Calculated properties

Cu$_2$Ge$_4$SiSe$_7$ (space group Imm2) / r²SCAN / energy of formation -0.21 eV/atom
Tb2Co2Al (space group Immm) / r²SCAN (remark: 4f moments left out) / largest atomic moment 1.19 μB / magnetisation 0.00 T / size of the spin polarisation at Fermi level 0.0 % / lead of parallel spins over the best other order -11 meV per magnetic atom; vs experiment: ordered moment 8.86 μB (for Tb, give or take 0.15, at 2 K, by neutron diffraction, on a polycrystal)
Co$_2$SiO$_4$ (space group Fd$\bar{3}$m) / r²SCAN+U+rVV10 / spin polarisation of a current along its best direction 0.0 % / largest altermagnetic splitting 0.00 eV / mean altermagnetic splitting 0.000 eV / lead of the best altermagnetic order over the best other -12.4 meV per magnetic atom
TiSrCl$_6$ (space group P4$_2$/m) / r²SCAN+rVV10 / net moment 0.00 μB/atom
rock-salt NaBr (space group Fm$\bar{3}$m), +1% uniaxial strain along [001] / PBEsol / energy relative to the unstrained cell 0.152 meV/atom / uniaxial stress, positive in tension 0.415 GPa
Fe$_3$Mn$_2$Ca$_3$O$_{12}$ (space group P1) / r²SCAN (remark: the magnetic order is undecided) / net moment 0.10 μB/atom
MoAgF$_8$ (space group P4/n) / r²SCAN+U / energy of formation -2.09 eV/atom
Ni$_3$S$_2$ (space group P$\bar{4}$2$_1$m) / r²SCAN (remark: the magnetic order is undecided) / net moment 0.06 μB/atom